compound  space group  system  theory  remark  result  observed
hexagonal N3 Sc4 Zn1  No. 194  -  r2SCAN, harmonic  -  vibrational entropy at 298 K by r2SCAN 166.4 J/(mol K); highest phonon at Γ without the LO shift by r2SCAN 599 cm⁻¹; most imaginary phonon (negative, or 0 if there is none) by r2SCAN 0 cm⁻¹; lowest optical phonon at Γ (negative if imaginary) by r2SCAN 34 cm⁻¹; mean phonon frequency by r2SCAN 321 cm⁻¹; zero-point energy by r2SCAN 59.7 meV per atom  -
monoclinic Co1 Cu1 F6 Rh1  No. 7  -  r2SCAN+U  -  energy above hull 92 meV/atom; states at Fermi level 0.39 per eV per atom; unenhanced Sommerfeld coefficient 8.37 mJ/(mol K²); density 5.20 g/cm³  -
Zr4TiBi  C2/c  -  r²SCAN  -  energy above hull 113 meV/atom; cohesive energy 5.06 eV/atom; states at Fermi level 1.01 per eV per atom; unenhanced Sommerfeld coefficient 14.28 mJ/(mol K²); density 7.45 g/cm³; formation energy with spin-orbit coupling -0.089 eV/atom  -
orthorhombic Ir1 Ni1 Ta1 V1  No. 47  -  r²SCAN  -  energy above hull 98 meV/atom; cohesive energy 6.53 eV/atom; states at Fermi level 0.57 per eV per atom; unenhanced Sommerfeld coefficient 5.36 mJ/(mol K²); density 14.43 g/cm³; formation energy with spin-orbit coupling -0.435 eV/atom  -
cubic Cu3 Mo1 Se4  No. 215  -  PBEsol+DMFT  -  electronic heat capacity coefficient γ 27.176 mJ/(mol K²)  -
antiperovskite Sr$_3$SnO  -  -  r2SCAN+rVV10  -  energy above hull 0.0 meV/atom; cohesive energy 4.17 eV/atom; states at Fermi level 0.003 per eV per atom; unenhanced Sommerfeld coefficient 0.040 mJ/(mol K²); density 4.91 g/cm³; formation energy with spin-orbit coupling -1.745 eV/atom  density = 4.78 g/cm³ (perovskite type)
monoclinic Bi3 Sr1  No. 12  -  r2SCAN+rVV10  -  energy above hull 39 meV/atom; cohesive energy 2.90 eV/atom; states at Fermi level 0.24 per eV per atom; unenhanced Sommerfeld coefficient 2.24 mJ/(mol K²); density 8.57 g/cm³; formation energy with spin-orbit coupling -0.504 eV/atom  Bi3 Sr1 (Pm-3m): Sommerfeld coefficient = 10.24 mJ/(mol K²) (from the heat capacity, on a single crystal)
Ca2La3Ni2  C2/m  -  r²SCAN  -  energy above hull 42 meV/atom; cohesive energy 3.73 eV/atom; states at Fermi level 0.57 per eV per atom; unenhanced Sommerfeld coefficient 9.38 mJ/(mol K²); density 4.87 g/cm³  -
monoclinic Ni7 Zn3  No. 12  -  PBEsol+DMFT  -  electronic heat capacity coefficient γ 57.96 mJ/(mol K²)  -
tetragonal Ag2 F6 K1  No. 123  -  r²SCAN  -  energy above hull 36 meV/atom; cohesive energy 3.01 eV/atom; states at Fermi level 0.29 per eV per atom; unenhanced Sommerfeld coefficient 6.21 mJ/(mol K²); density 4.15 g/cm³  -
triclinic Ni4 Pt7  No. 2  -  r²SCAN  -  energy above hull 41 meV/atom; cohesive energy 5.39 eV/atom; states at Fermi level 0.83 per eV per atom; unenhanced Sommerfeld coefficient 21.7 mJ/(mol K²); density 17.36 g/cm³; formation energy with spin-orbit coupling -0.075 eV/atom  -
cubic Co4 Ir1 Zr1  No. 216  +0.5% uniaxial strain along [001]  PBEsol+DMFT  -  electronic heat capacity coefficient γ 95.10 mJ/(mol K²)  -
V2CoIr9  P4/mmm  -  r²SCAN  -  energy above hull 23 meV/atom; cohesive energy 6.86 eV/atom; states at Fermi level 0.62 per eV per atom; unenhanced Sommerfeld coefficient 17.4 mJ/(mol K²); density 19.03 g/cm³; formation energy with spin-orbit coupling -0.344 eV/atom  -
orthorhombic Al2 O5 Si1  No. 58  -  harmonic phonons in HSE06 (as a correction to r2SCAN's)  -  vibrational entropy at 298 K by HSE06 92.8 J/(mol K); harmonic heat capacity at 298 K by HSE06 121.6 J/(mol K); ratio of the lowest phonon gap's upper edge to its lower (1 if there is no gap) by HSE06 1.03; highest phonon at Γ without the LO shift by HSE06 1122 cm⁻¹; most imaginary phonon (negative, or 0 if there is none) by HSE06 0 cm⁻¹; lowest optical phonon at Γ (negative if imaginary) by HSE06 102 cm⁻¹  standard entropy = 92 J/(mol K) (andalusite, 298.15 K), heat capacity = 29.363 cal/(mol K) (andalusite, 300 K)
orthorhombic Ge4 Ni4 Zr3  No. 71  -  PBEsol+DMFT  -  electronic heat capacity coefficient γ 9.40 mJ/(mol K²)  -
tetragonal Co1 Cr1 Mn2 N1  No. 123  -  r²SCAN  -  energy above hull 223 meV/atom; cohesive energy 4.15 eV/atom; states at Fermi level 0.50 per eV per atom; unenhanced Sommerfeld coefficient 5.85 mJ/(mol K²); density 6.43 g/cm³  -
monoclinic Ga1 Li1 N2 Sr1  No. 12  -  r²SCAN  -  vibrational entropy (50 K) 7.0 J/(mol K); vibrational entropy (100 K) 26.5 J/(mol K); vibrational entropy (200 K) 67.5 J/(mol K); vibrational entropy (298 K) 102.5 J/(mol K); vibrational entropy (600 K) 178.5 J/(mol K); vibrational entropy (1000 K) 239.5 J/(mol K)  -
tetragonal Au1 Ni2 Zn1  No. 139  -2.25% biaxial strain in the (001) plane, other dimensions held  PBEsol+DMFT  -  electronic heat capacity coefficient γ 11.084 mJ/(mol K²)  -
cubic Al1 Rh1 Ti1 Zn1  No. 216  -  r²SCAN  -  energy above hull 54 meV/atom; cohesive energy 4.48 eV/atom; states at Fermi level 0.13 per eV per atom; unenhanced Sommerfeld coefficient 1.20 mJ/(mol K²); density 7.08 g/cm³  -
triclinic Te3 V2  No. 2  -  r²SCAN  -  energy above hull 4 meV/atom; cohesive energy 3.81 eV/atom; states at Fermi level 0.26 per eV per atom; unenhanced Sommerfeld coefficient 3.05 mJ/(mol K²); density 6.37 g/cm³; formation energy with spin-orbit coupling -0.569 eV/atom  -
orthorhombic Si4 Sr3  No. 71  -  r²SCAN  -  energy above hull 14 meV/atom; cohesive energy 3.92 eV/atom; states at Fermi level 0.52 per eV per atom; unenhanced Sommerfeld coefficient 8.47 mJ/(mol K²); density 3.49 g/cm³  -
melt-quenched amorphous Co$_{68}$Nb$_{18}$Hf$_{14}$  -  -  r²SCAN  a learned potential made the glass; some cells are partly ordered  vibrational entropy at 300 K 4.01 k_B per atom; zero-point energy 31.6 meV/atom  -
Sr2Mn2O5  P4/mmm  -  r2SCAN+U  -  energy above hull 68 meV/atom; states at Fermi level 0.02 per eV per atom; unenhanced Sommerfeld coefficient 0.54 mJ/(mol K²); density 5.25 g/cm³  -
WMoTe2Se2  P3m1  -  r2SCAN+rVV10  -  isochoric heat capacity (50 K) 39.6 J/(mol K); isochoric heat capacity (100 K) 91.8 J/(mol K); isochoric heat capacity (200 K) 130.2 J/(mol K); isochoric heat capacity (298 K) 140.4 J/(mol K); isochoric heat capacity (600 K) 147.0 J/(mol K); isochoric heat capacity (1000 K) 148.8 J/(mol K)  -